Calculated properties

Calculations on Ac2InS5H (space group #36) with DFT (r2SCAN) yield a mean Bader charge (In) of 1.40 e, a mean Bader charge (Ac) of 2.10 e, a mean Bader charge (H) of 0.02 e and a mean Bader charge (S) of -1.13 e. With B1WC, we obtain for V2CoIrSi2 (space group P-4m2) (-1% uniaxial strain along [110]) a calculated band gap of 1.05 eV. Calculations on the Ba-Mg-Ag compound Ba2MgAg3 (space group #69) with DFT (r2SCAN) yield a mean Bader charge (Ba) of 1.20 e, a mean Bader charge (Mg) of 0.83 e and a mean Bader charge (Ag) of -1.07 e. With DFT (r2SCAN), we obtain for AgAl (space group P21/m) a volume of 16.8 Å³ per atom. As measured, AgAl (R-3m) has a volume of 17.18 Å³/atom (diffraction).